First-principles data

formula & symmetry & case & theory & remark & result & experiment \\
\hline
Pt3In2Cu & P-3m1 & on the lattice of Pt3Ag2Cu & HISS & - & calculated bandgap energy 0.0 eV & - \\
MgPt6Zn5 & Immm & - & DFT-r2SCAN & - & elastic shear modulus 71.1 GPa; Young modulus 189 GPa; Poisson ratio 0.33; ρ$_{calc}$ 14.7 g/cm3; bulk modulus of elasticity 185 GPa; elastic anisotropy index Aᵁ 0.75 & - \\
AgSnCl$_6$ & C2/m & - & r2SCAN+rVV10 & - & energy above the ground-state hull 2 meV/atom; cohesive energy 2.77 eV per atom; ρ$_{calc}$ 3.60 g/cm3; formation energy per atom including spin-orbit coupling -0.951 eV per atom & - \\
Po$_2$Bi$_2$S & - & 2D slab, parallel-stacked bilayer, Po on top of S & HSE06+D3 & - & calculated lowest direct bandgap 0.878 eV; interlayer binding energy of the bilayer 0.283 J/m^2 & - \\
Eu$_3$Rh$_8$B$_6$ & Fmmm & - & DFT-r2SCAN & - & real relative permittivity (n² − k²) at 633 nm 1.3; ε$_2$ at 633 nm 18 & - \\
Cs$_4$Cu$_3$F$_{10}$ & C2 & - & DFT-r2SCAN & - & energy above the ground-state hull 3 meV/atom; cohesive energy 3.79 eV per atom; ρ$_{calc}$ 4.86 g/cm3 & - \\
tetragonal zinc orthotitanate & - & Ti 2p3/2 core electrons & DFT-HSE06 & - & core-level binding energy referenced to the VBM 455.49 eV & - \\
bismuth tantalate & Cm & - & r2SCAN+D3(BJ) & - & static relative permittivity 20 & BiTaO4 (phase not stated): static permittivity = 43.5 (ceramic, microwave frequency) \\
CaSn$_3$Se$_4$ & Pm & - & r2SCAN+rVV10 & - & splitting of the top two valence bands 0.18 eV & - \\
L10 FeNi & P4/mmm & uniaxial strain ε = +2.4% along [001] & r2SCAN-L & - & density of states within about 0.2 eV of the Fermi energy 0.594 states/eV per atom; mean Fermi velocity ⟨v$_F$⟩ 4.870 10⁵ m/s; spin polarisation in the vicinity of the Fermi level -49.39 %; max. atomic spin moment m$_s$ 2.724 Bohr magnetons; total energy per atom referenced to zero strain 3.549 meV/atom; uniaxial stress σ (positive in tension) 4.758 GPa & unstrained Fe0.5Ni0.5 (alloy, Fm-3m): ordered moment = 2.54 μB (single crystal, for Fe, 300 K, disordered, neutron scattering) \\
SrLa4Te5 & C2/m & - & r2SCAN+rVV10 & - & volume 34 Å3/atom & - \\
Hf$_2$In$_5$ & P4/mbm & - & DFT-r2SCAN & - & bare conduction-electron plasma energy E$_p$ 3.40 eV; minimum unscreened plasma energy over polarizations 2.25 eV; lowest plasmon energy 13.33 eV; solar absorptance of an opaque sample 41 %; T$_{vis}$ of a 10 nm film 20 %; bandwidth of hyperbolic dispersion 0.00 eV & - \\
MgPd$_8$Pt$_{71}$ & P4/m & - & DFT-r2SCAN & - & net magnetization 0.2 μ_B/atom & - \\
La$_4$Bi$_2$O$_9$ & P1 & Bi-site Pb (PbBi), on the 1a site, fractional coordinates 0.62, 0.08, 0.32 & r2SCAN with HSE06 band edges & further charges may be stable & no. of unpaired electrons for defect charge 0 1; no. of unpaired electrons for defect charge -1 0.00 & - \\
FrAt2 & C2/m & - & r2SCAN+rVV10 & - & effective hole mass m$_h$ parallel to [101] 0.068 m0; hole effective mass along the b axis 25 m0 & - \\
ordered TiSe$_{0.5}$S$_{1.5}$ & Pm & - & DFT-HSE06 & - & calculated minimum direct energy gap 0.48 eV; calculated band gap with SOC 0.21 eV; calculated direct gap E$_g$,dir with spin-orbit coupling included 0.43 eV & - \\
CuSn$_2$As$_3$ & Cc & (11-1) surface plane & r2SCAN+rVV10 & - & E$_{surf}$ 0.7 J/m^2 & - \\
Ag$_5$In$_3$ & C2/c & - & DFT-r2SCAN & - & mean Ag Bader volume 19.0 Å³; mean In Bader volume 19.9 Å³ & - \\
Ga$_2$SiTe & I-42d & - & HSE06 + spin-orbit coupling & - & S$_a$ (undoped, 900 K) -161 uV/K; Seebeck coefficient along c at zero doping and T = 900 K 5 uV/K & - \\
Ca$_4$BiNTe & Cmcm & - & r2SCAN shifted to the HSE06 gap + spin-orbit coupling & - & long-wavelength index of refraction 2.75; high-frequency dielectric constant 7.58; refractive index n (λ = 589 nm) 3.19; long-wavelength birefringence 0.098; birefringence value (Δn) at λ = 589 nm 0.074; energy at which direct absorption first reaches 1 per micrometre 1.46 eV & - \\
Ti2Pt2GeSi & Pm & - & r2SCAN + spin-orbit coupling & - & spin splitting ΔE$_{VB}$ 0.00 meV; SOC-induced conduction-band spin splitting 0.00 meV & - \\
Al$_5$P$_3$S$_3$ & Pmm2 & - & DFT-r2SCAN & signs depend on the cell's orientation & Pockels tensor component r$_{23}$ (electronic part) 1.34 pm/V; Pockels tensor component r$_{51}$ (electronic part) -1.16 pm/V; Pockels tensor component r$_{42}$ (electronic part) 1.30 pm/V; Pockels tensor component r$_{33}$ (electronic part) -0.37 pm/V & - \\
silver metaborate & Cc & - & DFT-r2SCAN & - & volume 14 Å3/atom & - \\
LaAuSb$_2$ & P4/nmm & - & DFT-r2SCAN & - & TCR at 300 K 0.34 % per K; specific electrical resistance at 77 K 7.7 micro-ohm cm; electrical resistivity ρ at 300 K of a 8 nm wire oriented along the most favourable of the three axes 49 micro-ohm cm; current-weighted MFP at 300 K 7.8 nm; Drude scattering time τ at 300 K 6.7 fs; electronic contribution to the thermal conductivity at 300 K (Wiedemann–Franz law) 21 W/m·K & - \\
SnHf$_2$SSe$_5$ & Cm & - & rev-vdW-DF2 & - & volume 25 Å3/atom & - \\
Ag$_3$GeTe$_4$ & I-42m & - & r2SCAN+rVV10 & - & bulk modulus B$_0$ 49 GPa & - \\
NiAs-type ZrTe & P63/mmc & - & OFR2 & doubtful & mean Fermi velocity ⟨v$_F$⟩ 3.179 10⁵ m/s & - \\
CsKZnSn & P2$_1$/m & - & DFT-r2SCAN & - & unsigned quadrupole coupling constant (QCC) of K 0.997 MHz; highest nuclear quadrupole resonance frequency of potassium 0.499 MHz; Zn-site V$_{zz}$ -13.2 ×10²¹ V/m²; (V$_{xx}$ − V$_{yy}$)/V$_{zz}$ at the Zn site 0.26; unsigned quadrupole coupling constant (QCC) of Zn 38.8 MHz; highest nuclear quadrupole resonance frequency of zinc 11.5 MHz & - \\
Ga2TeS2 & I41md & - & DFT-HSE06 & - & calculated bandgap energy 3.0 eV & - \\
Cd$_{16}$ReSi$_{15}$N$_{32}$ & P1 & - & DFT-r2SCAN & - & ρ$_{calc}$ 6.14 g/cm3; energy relative to competing phases 64 meV/atom; cohesive energy 4.52 eV per atom; DOS at E$_F$ 0.10 per eV per atom & - \\
alpha-MoO3 & Pnma & - & GW (G0W0@r2SCAN) & - & calculated minimum direct energy gap 4.61 eV; Z$_{VBM}$ 0.73; quasiparticle renormalization factor Z at the CBM 0.77; calculated band gap with SOC 3.64 eV; calculated direct gap E$_g$,dir with spin-orbit coupling included 4.61 eV & band gap = 3.03 eV (orthorhombic, powder, UV-vis diffuse reflectance); MoO3 (orthorhombic alpha-MoO3, Pnma): smallest direct gap = 3.2 eV (nanostructure, diffuse reflectance spectroscopy) \\
Ba5(BO3)3Cl & C2221 & - & DFT-r2SCAN & signs depend on the cell's orientation & linear electro-optic coefficient r$_{63}$ -0.14 pm/V; linear electro-optic coefficient r$_{52}$ 0.05 pm/V; linear electro-optic coefficient r$_{41}$ -0.03 pm/V & - \\